Simulation summary

## rock-salt magnesium sulfide in Fm-3m
r2SCAN meta-GGA results
volume per atom: 18 Å^3/atom
observed: volume = 17.61 Å³/atom (diffraction)

## orthorhombic Mn1 Ru1 in Pnma
r2SCAN meta-GGA results
volume per atom: 13 Å^3/atom

## tetragonal Sc2 Tc1 in I4/mmm
r2SCAN meta-GGA results
volume per atom: 20 Å^3/atom

## monoclinic N2 Nb1 Zr1 in C2/m
PET-OMat-S (machine-learned potential) results
volume per atom: 12 Å^3/atom

## hexagonal H13 Mg4 Na1 Os2 in P6$_{3}$/mmc
r2SCAN meta-GGA results
volume per atom: 9 Å^3/atom

## rhombohedral lutetium oxybromide in R-3m
r2SCAN+rVV10 results
volume per atom: 20 Å^3/atom
observed: LuOBr (P4/nmm): volume = 19.73 Å³/atom (293 K, diffraction)

## monoclinic F6 O11 P4 Zr2 in C2/m
r2SCAN+rVV10 results
volume per atom: 14 Å^3/atom

## hexagonal Ge1 Mo3 in P6$_{3}$/mmc
MACE-MPA-0 (machine-learned potential) results
volume per atom: 15 Å^3/atom